DFT results

* orthorhombic Y-Ga compound YGa (space group Cmcm): r2SCAN+rVV10 lattice constant a 4.302 Å, lattice constant b 10.839 Å, lattice constant c 4.057 Å; vs experiment: a = 4.302, b = 10.86, c = 4.073 Å (diffraction, on the paper's own axes)
* mu-W6Fe7: PBEsol (remark: doubtful) lattice constant a 4.693 Å, lattice constant c 25.63 Å, density 15.22 g/cm³, mean distance to the nearest neighbour 2.462 Å; vs experiment: a = 4.76 Å (hR13, hexagonal axes)
* orthorhombic niobium palladium silicide Nb2PdSi2 (space group Immm), ε_[100] = +0.75%, uniaxial: r2SCAN lattice constant a 3.798 Å, lattice constant b 5.209 Å, lattice constant c 7.709 Å, density 7.587 g/cm³, mean distance to the nearest neighbour 2.492 Å, shortest distance from Nb to its first shell of neighbours 2.702 Å
* thortveitite (Sc2Si2O7) (space group C2/m), Cu substituting for Si, 25% Cu: r2SCAN lattice constant a 6.504 Å, lattice constant b 8.590 Å, lattice constant c 4.772 Å, mean distance from the doped site to its 4 nearest neighbours 1.814 Å, change in volume per atom 2.352 %
* orthorhombic Mg-Y-Sc-Ir compound Mg4YSc3Ir2 (space group Amm2), (010)-plane biaxial strain: -0.75%: r2SCAN lattice constant a 4.461 Å, lattice constant b 4.543 Å, density 5.460 g/cm³, mean distance to the nearest neighbour 2.918 Å, shortest distance from Sc to its first shell of neighbours 2.724 Å, longest distance from Sc to its first shell of neighbours 2.818 Å
* Fe2C (diiron carbide), (010)-oriented film, with a thickness of about 10 Å: PBEsol lattice constant a 4.441 Å, lattice constant b 4.842 Å, mean distance to the nearest neighbour 1.884 Å, height between the outermost atoms 9.093 Å
* tetragonal Zr-Ni-Al compound Zr2NiAl8 (space group P4/mmm): r2SCAN lattice constant a 4.096 Å, lattice constant c 10.78 Å
* AgCuHgGeS4 (space group I-4), Zn substituting for Cu, 1 in 4: r2SCAN lattice constant a 5.743 Å, lattice constant c 10.55 Å, mean distance from the doped site to its 4 nearest neighbours 2.343 Å, change in volume per atom 1.586 %
* celestine (SrSO4) (space group Pnma): PBE lattice constant a 8.458 Å, lattice constant b 5.463 Å, lattice constant c 6.973 Å; vs experiment: a = 8.36, b = 5.352, c = 6.858 Å (diffraction, on the paper's own axes)
* orthorhombic ordered Ge0.1875Si0.8125 (space group Pmm2): r2SCAN lattice constant a 3.879 Å, lattice constant b 7.758 Å, lattice constant c 10.94 Å
* monoclinic IrNi3Ge2Si2 (space group Pm): r2SCAN lattice constant a 5.275 Å, lattice constant b 3.414 Å, lattice constant c 5.891 Å, density 8.916 g/cm³, mean distance to the nearest neighbour 2.333 Å, β of the conventional cell 90.42 °
* VCo3 (space group Pm-3m), +2% biaxial strain in the (111) plane: r2SCAN lattice constant a 3.513 Å, density 8.726 g/cm³, mean distance to the nearest neighbour 2.460 Å, shortest distance from Co to its first shell of neighbours 2.460 Å, longest distance from Co to its first shell of neighbours 2.508 Å, strain normal to the (111) plane -0.908 %; vs experiment: unstrained VCo3 (Pm-3m): a = 3.564 Å (polycrystal, X-ray diffraction)